Simulation summary

We ran DFT (r2SCAN) on Al2GaY in P4/mmm and found that its ΔE_hull is 61 meV per atom, its energy of cohesion is 4.00 eV/atom, its density of states at the Fermi level is 0.35 per eV per atom, its band value of the electronic specific heat coefficient is 3.32 mJ/(mol K²) and its crystallographic density Dx is 4.64 g/cm^3.
We ran DFT (r2SCAN) on AlCuPd2 in Fm-3m and found that its ΔE_hull is 13 meV per atom, its energy of cohesion is 4.55 eV/atom, its density of states at the Fermi level is 0.39 per eV per atom, its band value of the electronic specific heat coefficient is 3.68 mJ/(mol K²) and its crystallographic density Dx is 9.28 g/cm^3.
When the (10-10) surface of Ta2VFe3 in P63/mmc (4.2 Å film) is calculated with PBEsol+DMFT, the electronic specific heat coefficient Cel/T is 30.186 mJ/(mol K²).
We ran a learned potential, harmonic, at constant volume, without any electrons' part, on a structure that the potential relaxed and DFT didn't on CN2OSr2 in R-3m and found that its MLIP harmonic CV(298 K) is 114.0 J/(mol K).
When Cu3Pt (Pm-3m) is measured, the formation enthalpy is -43.2 kJ/mol. We ran DFT (r2SCAN) on Cu3Pt in Pm-3m and found that its ΔE_hull is 0.0 meV per atom, its energy of cohesion is 4.50 eV/atom, its density of states at the Fermi level is 0.39 per eV per atom, its band value of the electronic specific heat coefficient is 3.72 mJ/(mol K²), its crystallographic density Dx is 12.81 g/cm^3 and its formation enthalpy with spin-orbit coupling is -0.147 eV/atom.
We ran DFT (r2SCAN) on PbS6Ta3 in P63/mcm and found that its ΔE_hull is 0.0 meV per atom, its energy of cohesion is 5.63 eV/atom, its density of states at the Fermi level is 0.26 per eV per atom, its band value of the electronic specific heat coefficient is 6.2 mJ/(mol K²), its crystallographic density Dx is 7.17 g/cm^3 and its formation enthalpy with spin-orbit coupling is -1.161 eV/atom.
We ran DFT (r2SCAN) on CoCu2Ni3 in P-3m1 and found that its ΔE_hull is 59 meV per atom, its energy of cohesion is 4.36 eV/atom, its density of states at the Fermi level is 0.95 per eV per atom, its band value of the electronic specific heat coefficient is 13.50 mJ/(mol K²) and its crystallographic density Dx is 9.19 g/cm^3.
When MoPd3Ti4 in P4/mmm is calculated with DFT (r2SCAN), the ΔE_hull is 55 meV per atom, the energy of cohesion is 5.02 eV/atom, the density of states at the Fermi level is 0.94 per eV per atom, the band value of the electronic specific heat coefficient is 17.60 mJ/(mol K²) and the crystallographic density Dx is 8.00 g/cm^3.
When AlC2Cr4Ga in P-6m2 is calculated with DFT (r2SCAN), the ΔE_hull is 1 meV per atom, the energy of cohesion is 4.56 eV/atom, the density of states at the Fermi level is 0.46 per eV per atom, the band value of the electronic specific heat coefficient is 8.72 mJ/(mol K²) and the crystallographic density Dx is 6.04 g/cm^3.
When C2PSTa4 in P-6m2 is calculated with DFT (r2SCAN), the ΔE_hull is 89 meV per atom, the energy of cohesion is 7.49 eV/atom, the density of states at the Fermi level is 0.32 per eV per atom, the band value of the electronic specific heat coefficient is 5.92 mJ/(mol K²), the crystallographic density Dx is 12.41 g/cm^3 and the formation enthalpy with spin-orbit coupling is -0.812 eV/atom.
We ran DFT-PBEsol on GeHfS in P4/nmm and found that its lowest q = 0 optical phonon frequency ν_opt (minus sign if imaginary) is 92.16 cm^-1, its linear CTE α_avg (300 K) is 9.045 ppm/°C, its linear thermal expansivity normal to the c-axis at 300 K is 9.968 ppm/°C, its linear thermal expansion coefficient parallel to the c axis at 300 K is 7.200 ppm/°C, its mode-averaged Grüneisen parameter at T = 300 K is 1.664 and its constant-pressure heat capacity at 300 K is 70.14 J/(mol K).
When NP2Ti6 in C2/m is calculated with DFT (r2SCAN), the ΔE_hull is 23 meV per atom, the energy of cohesion is 5.66 eV/atom, the density of states at the Fermi level is 0.69 per eV per atom, the band value of the electronic specific heat coefficient is 14.58 mJ/(mol K²) and the crystallographic density Dx is 4.85 g/cm^3.
We ran PBEsol+DMFT on Ni4Pt7 in P-1 (biaxially strained by +2% in the (010) plane, cell otherwise fixed) and found that its electronic specific heat coefficient Cel/T is 89.69 mJ/(mol K²).
We ran PBEsol+DMFT on hcp cobalt metal(0001) (Co) (film 9.9 angstroms in thickness) and found that its electronic specific heat coefficient Cel/T is 12.04 mJ/(mol K²).
When YAg2Al2 in I4/mmm is calculated with DFT (r2SCAN), the ΔE_hull is 85 meV per atom, the energy of cohesion is 3.72 eV/atom, the density of states at the Fermi level is 0.44 per eV per atom, the band value of the electronic specific heat coefficient is 5.20 mJ/(mol K²) and the crystallographic density Dx is 5.96 g/cm^3.
We ran r2SCAN, harmonic, at constant volume on C2Hf2Nb in C2/c and found that its r2SCAN harmonic phonon heat capacity at 298 K is 98.0 J/(mol K).
When Ca2GeNSr in P4/mmm is calculated with DFT (r2SCAN), the ΔE_hull is 56 meV per atom, the energy of cohesion is 3.71 eV/atom, the density of states at the Fermi level is 0.59 per eV per atom, the band value of the electronic specific heat coefficient is 7.00 mJ/(mol K²) and the crystallographic density Dx is 3.55 g/cm^3.
We ran r2SCAN, quasi-harmonic to first order, at constant pressure, with the electrons' part, if any on B3Pd16 in C2/c and found that its heat capacity at constant pressure at 300 K (r2SCAN) is 445 J/(mol K).
We ran DFT (r2SCAN) on MgO4PdZn in Imma and found that its heat capacity Cv at 50 K is 13.3 J/(mol K), its heat capacity Cv at 100 K is 42.0 J/(mol K), its heat capacity Cv at 200 K is 95.9 J/(mol K), its heat capacity Cv at 298 K is 128.1 J/(mol K), its heat capacity Cv at 600 K is 160.3 J/(mol K) and its heat capacity Cv at 1000 K is 169.4 J/(mol K).
When La2Pd2Ag3 in C2/m is calculated with DFT (r2SCAN), the ΔE_hull is 36 meV per atom, the energy of cohesion is 4.03 eV/atom, the density of states at the Fermi level is 0.41 per eV per atom, the band value of the electronic specific heat coefficient is 6.86 mJ/(mol K²) and the crystallographic density Dx is 8.74 g/cm^3.
We ran PET-MAD, harmonic, at constant volume, on a structure that the potential relaxed and DFT didn't on Hf2O6Pd in Pnma and found that its MLIP harmonic CV(298 K) is 165.6 J/(mol K).
In experiments on Co2Te3O8 (C2/c), the standard entropy is 319.2 J/(mol K) (powder, 298.15 K, relaxation calorimetry). When Co2Te3O8 in C2/c is calculated with r2SCAN+U, the vibrational entropy S_vib at T = 50 K is 26 J/(mol K), the vibrational entropy S_vib at T = 100 K is 82 J/(mol K), the vibrational entropy S_vib at T = 200 K is 195 J/(mol K), the vibrational entropy S_vib at T = 298 K is 287 J/(mol K), the vibrational entropy S_vib at T = 600 K is 484 J/(mol K) and the vibrational entropy S_vib at T = 1000 K is 642 J/(mol K).
We ran DFT (r2SCAN) on Ag3Al3Ga in P63/m and found that its ΔE_hull is 95 meV per atom, its energy of cohesion is 3.12 eV/atom, its density of states at the Fermi level is 0.35 per eV per atom, its band value of the electronic specific heat coefficient is 5.74 mJ/(mol K²) and its crystallographic density Dx is 6.75 g/cm^3.
When AuNiSn6 in R-3 is calculated with DFT (r2SCAN), the ΔE_hull is 119 meV per atom, the energy of cohesion is 3.43 eV/atom, the density of states at the Fermi level is 0.43 per eV per atom, the band value of the electronic specific heat coefficient is 8.08 mJ/(mol K²), the crystallographic density Dx is 8.37 g/cm^3 and the formation enthalpy with spin-orbit coupling is 0.021 eV/atom.